EuMg4 (P63/mmc, Z = 18, diffraction) | experimental | volume of the conventional unit cell 2640 Å³
C2H5PNCl (P-1, Z = 6, 180 K, diffraction) | experimental | volume of the conventional unit cell 708 Å³
ZnMn3O7(H2O)3 (chalcophanite, R-3, hexagonal axes, Z = 6) | experimental | volume of the conventional unit cell 1020 Å³
Pr (Fm-3m, 4 atoms per cell, diffraction) | experimental | volume of the conventional unit cell 138 Å³
K (bcc, Im-3m, 2 atoms per cell) | experimental | volume of the conventional unit cell 144 Å³
GaS (R-3m, hexagonal axes, Z = 6, powder X-ray diffraction) | experimental | volume of the conventional unit cell 264 Å³
Na4Al3Si3ClO12 (P-43n, 46 atoms per cell, diffraction) | experimental | volume of the conventional unit cell 699 Å³
Be2BO3F (R-3c, hexagonal axes, Z = 6, 153 K, diffraction) | experimental | volume of the conventional unit cell 427 Å³